Simulation summary

* MgNi4O8 (space group No. 166): r2SCAN+U V/N 10 Å³/atom
* MoTe2 (space group C2/m): DFT (r2SCAN) K0 23 GPa; vs lab value: MoTe2 (P63/mmc): bulk modulus 39.41 GPa (powder, synchrotron X-ray diffraction in a diamond anvil cell)
* Ti2TaMoNi2 (space group No. 99): hybrid DFT (HSE06) average DOS within approximately ±0.2 eV of the Fermi level 0.727 states/eV per atom
* Cu3Ga3SiSe8 (space group P-4), Sm on Cu's site, site 1a at 0 0 0: r2SCAN with HSE06 band edges (remark: further charges may be stable; 4f levels left out) transition level (2+/0) above Ev 1.56 eV, transition level (2+/0) below Ec 0.42 eV
* CsSmCdTe3 (space group No. 63): r2SCAN+rVV10 centroid of the Cs-projected phonon DOS 53 cm^-1, centroid of the Sm-projected phonon DOS 91 cm^-1, centroid of the Cd-projected phonon DOS 98 cm^-1, centroid of the Te-projected phonon DOS 96 cm^-1
* LaMg2Ag2In2 (space group No. 166): DFT (r2SCAN) imaginary part of the interband dielectric function at 3 eV 14, imaginary part of the interband dielectric function at 5 eV 4.3
* Y3Co2Ag (space group No. 123): DFT (r2SCAN) stiffness matrix element C11 136 GPa, stiffness matrix element C12 34.2 GPa, stiffness matrix element C13 48.5 GPa, stiffness matrix element C33 124 GPa, stiffness matrix element C44 38.9 GPa, stiffness matrix element C66 39.0 GPa
* ScInSnBr6 (space group No. 149): r2SCAN + spin-orbit coupling magnitude of the valence-band spin splitting 60 meV, valence-band spin-splitting coefficient α 0.27 eV Å, conduction-electron spin splitting 13 meV
* SrAg2SnSe2S2 (space group No. 5), at T = 300 K: r2SCAN+rVV10 phonon frequency below which 50% of the heat is carried 27 cm^-1, phonon frequency below which 90% of the heat is carried 105 cm^-1
* IrGa3 (space group No. 44): DFT (r2SCAN) wavelength of the reflectance dip 400 nm, reflectance R(λ_dip) 51 %
* InSiS3 (space group No. 162): rVV10 K0 36 GPa
* ordered Cs0.5Rb0.5K0.75Na0.25S (space group No. 42): DFT (PBEsol) calculated minimum direct energy gap 2.217 eV
* Rb2ZrS3 (space group Cmcm): r2SCAN+rVV10 size of the Zr NMR quadrupolar coupling CQ 15.8 MHz, highest pure quadrupole resonance frequency of zirconium 4.44 MHz
* Ba3Sc4O9 (space group No. 166): r2SCAN shifted to the HSE06 gap refractive index in the long-wavelength limit 2.01, ε_inf 4.04, index of refraction n for 589 nm light 2.05, Δn (long-wavelength limit) 0.061, Δn at 589 nm 0.068, Abbe number 36
* BaTm2CuO5 (space group No. 62): HSEsol (remark: of the electrons alone, at long wavelengths) refraction index 2.06, double refraction 0.0565
* SrTi2O5 (space group No. 5): DFT (r2SCAN) stiffness matrix element C46 -13.7 GPa
* ordered AgGaTe1.5Se0.5 (space group No. 5), at T = 300 K: r2SCAN+rVV10 phonon frequency below which 50% of the heat is carried 26 cm^-1, phonon frequency below which 90% of the heat is carried 81 cm^-1
* In3Sn (space group No. 225): DFT (r2SCAN) CIE L* 96, CIELAB a* (+ red, − green) 0.00, CIELAB b* 0.00, metric chroma C*ab 1
* LiHg2Br5 (space group P1): r2SCAN+rVV10 5d-projected electron count per Hg site in the occupied bands 9.9, occupied Hg 5d band center relative to the valence band maximum -5.74 eV, 4p-projected electron count per Br site in the occupied bands 5.5, occupied Br 4p band center relative to the valence band maximum -1.44 eV
* film of cubic LaMg(100) on fcc Cu(111), coincidence cell 2: r2SCAN+rVV10 work of separation per unit area 2.38 J/m2, minimum distance across the interface d_min 2.70 Å, contact potential difference Φ(LaMg) − Φ(Cu) -2.36 eV
* zinc-blende aluminum phosphide, Al-site Co (CoAl): r2SCAN with HSE06 band edges number of unpaired electrons (q = +1) 1, number of unpaired electrons (q = 0) 2, number of unpaired electrons (q = -1) 3
* MgRu2O6 (101) (space group No. 136), terminated by O over RuO, from the bulk band edges: DFT (r2SCAN) surface electron affinity (EA) 6.5 eV
* Na8As2Se (space group No. 12): r2SCAN+rVV10 mean Bader atomic volume of sodium 11.2 Å3, mean Bader atomic volume of arsenic 60.3 Å3, mean Bader atomic volume of selenium 55.3 Å3
* ZrSn3Se8 (space group R-3m): rVV10 (remark: without LO-TO splitting) top zone-centre optical mode 221 cm^-1